Simulation summary

When FePd3 (Pm-3m) is measured, a = 3.849 Å. We ran DFT-PBEsol on L12 FePd3 (Pm-3m) and found that its cell parameter a is 3.826 Å.